r²SCAN gives GaNb2F11 in Ibam, #72 a band-gap shift per unit pressure of -664 meV/GPa, a theoretical slope of Eg versus the natural logarithm of volume of 9.88 eV, a theoretical dE_g^dir/d ln V of 9.61 eV and a K of 14.9 GPa.
GGA-PBEsol gives rutile niobium dioxide in P4_2/mnm, #136 an atomic volume of 11.7 Å3/atom. Measurements on NbO2 (I41/a) find a volume of 11.71 Å³/atom (diffraction).
r²SCAN gives Mg3Zn3In8 in Immm, #71 a Zn 3d orbital occupancy per atom of 10, a DOS-weighted average of E − EF over occupied Zn 3d states of -7.86 eV, an In 5s orbital occupancy per atom of 1.3, a DOS-weighted average of E − EF over occupied In 5s states of -5.33 eV, an In 5p orbital occupancy per atom of 2.4 and a DOS-weighted average of E − EF over occupied In 5p states of -3.22 eV.
r²SCAN predicts that the (100) surface of B2 ScIr in Pm-3m (ending in Sc over Ir) has a work function Φ of 3.79 eV.
r2SCAN+rVV10 gives 70.1SiO2-19.5K2O-10.4B2O3 glass (mol%) (remark: a learned potential made the glass) an electronic contribution to the dielectric constant of 2.17 and a static dielectric constant ε0 of 5.61.
r²SCAN predicts that W2MnB2 in P4/mbm, #127 has a volume-normalised absorption cross-section of a small spherical particle in water over 400–700 nm of 13 μm²/μm³ and a volume-normalised absorption cross-section of a small spherical particle in water over 700–1350 nm of 4.0 μm²/μm³.
r2SCAN with spin–orbit coupling predicts that electrons in CsClO4 in Pnma has a S (300 K, doping 1e+18 cm⁻³) of -416 μV K⁻¹, a S (300 K, doping 1e+19 cm⁻³) of -225 μV K⁻¹ and a S (300 K, doping 1e+20 cm⁻³) of -74 μV K⁻¹.
r2SCAN+rVV10 gives C11H16N4O5 in P2_1, #4 an average C Bader charge of 0.69 e, an average H Bader charge of 0.25 e, an average O Bader charge of -1.27 e and an average N Bader charge of -1.29 e.
a model fitted to full electron-phonon transport (PBEsol, on bands fitted to HSE06's) gives lithium disilicate in Ccc2, #37 a maximum n-type power factor (direction-averaged, from a model fitted to full matrix elements) of 4.4 μW/(cm K²).
r2SCAN+SOC predicts that FeIrPt6 in I4/mmm, #139 has a total magnetic moment per atom of 0.59 μ_B/atom.
r²SCAN gives barium pyroarsenate in Imma, #74 (remark: doubtful) a ⟨ε∞⟩ of 4.645 and a direction-averaged n(0) of 2.155.
r²SCAN predicts that Sm3Co2Ge3 in Cmcm, #63 has a shear modulus of 55.6 GPa, an elastic modulus (E) of 138 GPa, a Poisson coefficient of 0.24, a ρ_calc of 8.12 g/cm3, a K of 88.5 GPa and an AU of 0.24.
r²SCAN predicts that TaNiRuPt in Pmmm, #47 has an ε1 at 633 nm of 12 and an optical dielectric constant (imaginary part, 633 nm) of 42.
r2SCAN+rVV10 predicts that Tl3I2Br in Immm, #71 has an energy spacing of the two uppermost valence bands of 0.49 eV.
GGA-PBEsol gives Y2Ni4GeSb3 in P-4m2, #115 a density of electronic states g(E) within roughly 0.4 eV on either side of the Fermi level of 0.479 states/eV per atom.
r²SCAN predicts that Sc3Zr3RuBi2 in P-62m, #189 has a density of states at the Fermi level of 0.85 per eV per atom.
r²SCAN gives AgTaTeO6 in P-31c, #163 (T/K = 300) a phonon thermal conductivity (κph) of 2.2 W m-1 K-1, an isotopically pure lattice thermal conductivity of 2.2 W m-1 K-1, a lattice thermal conductivity including grain-boundary scattering (100 nm grains) of 2.0 W m-1 K-1, a lattice thermal diffusivity αL of 0.97 mm²/s, a CV of 2.28 MJ/(m³ K) and a heat-capacity-weighted anharmonic phonon linewidth as a percentage of frequency of 2.8.
PBEsol+U gives Cu2V2O7 in Fdd2 a static dielectric constant ε0 of 14.2.
r2SCAN+rVV10 gives TiNb3Te3I5 in Cm, #8 a total magnetic moment per atom of 0.00 μ_B/atom.
r2SCAN+rVV10 gives 69TiO2-14.9Nb2O5-16.1HfO2 glass (mol%) (remark: a learned potential made the glass) a density d of 4.94 g/cm3.
GGA-PBEsol gives Zr3NbGa2C2 in P3m1, #156 a bulk resistivity at room temperature of 41.4 μΩ-cm.
r²SCAN predicts that RhPt in P4/mmm, #123 has an unscreened plasma energy of the conduction electrons of 9.10 eV, a minimum principal-axis bare plasma energy ħω_p,min of 8.98 eV, a plasmonic quality factor −ε1/ε2 at 633 nm of 1.1, an αs (opaque sample) of 17 %, a luminous transmittance of a 10 nm thick film of 13 % and a width of the photon-energy range with hyperbolic dispersion of 0.00 eV.
HSE06 with spin–orbit coupling predicts that electrons in BiInSe2 in C2/m has a S (300 K, doping 1e+18 cm⁻³) of 21 μV K⁻¹, a S (300 K, doping 1e+19 cm⁻³) of 20 μV K⁻¹, a S (300 K, doping 1e+20 cm⁻³) of -3 μV K⁻¹ and a S (300 K, doping 1e+21 cm⁻³) of -14 μV K⁻¹.
r²SCAN predicts that Mg2SnGeN4 in I-4, #82 has a hole effective mass (harmonic mean over directions) of 0.529 m0.
HSE06 predicts that carbon replacing nitrogen next to a nitrogen-site vacancy in β-silicon nitride has an association energy for C_N^{+1} + V_N^{+1} ⇌ (C_N-V_N)^{+2} (positive = bound) of 0.25 eV, an association energy for C_N^{-1} + V_N^{+1} ⇌ (C_N-V_N)^{0} (positive = bound) of 1.23 eV, an association energy for C_N^{-1} + V_N^{0} ⇌ (C_N-V_N)^{-1} (positive = bound) of 0.56 eV, an association energy for C_N^{-1} + V_N^{-1} ⇌ (C_N-V_N)^{-2} (positive = bound) of -0.20 eV and an association energy for C_N^{-1} + V_N^{-2} ⇌ (C_N-V_N)^{-3} (positive = bound) of -0.77 eV.
r2SCAN+rVV10 predicts that SrTcBr6 in C2/m, #12 has an electron effective mass in a direction tilted 5 degrees from the a axis of 3.8 m0, a me* along b of 8.3 m0 and a me* at 5° from the ab-plane normal of 9.6 m0.
HSE06 gives SrCuScSeS2 in Cmcm, #63 a theoretical direct band gap of 1.87 eV and a theoretical band gap with SOC of 1.70 eV.
r²SCAN gives Rb4Np3PuO12 in Fmmm, #69 an electron band mass of 4.90 m0.
r²SCAN gives Au3AsS3 in R3c, #161 a per-axis rms displacement of Au atoms from equilibrium at 0 K of 0.043 angstrom, a per-axis rms displacement of As atoms from equilibrium at 0 K of 0.046 angstrom and a per-axis rms displacement of S atoms from equilibrium at 0 K of 0.053 angstrom.
r²SCAN gives the (0001) Ti2WO6 surface in P-31m, #162 (half a layer of W termination above 3 O) a work function Φ of 4.75 eV.
r²SCAN gives Hf3NbC2Si2 in P3m1 a density of electronic states g(E) within roughly 0.4 eV on either side of the Fermi level of 0.392 states/eV per atom.
GGA-PBEsol predicts that Ba2AuP in R-3m, #166 (remark: doubtful) has a static dielectric constant ε0 of 20.1.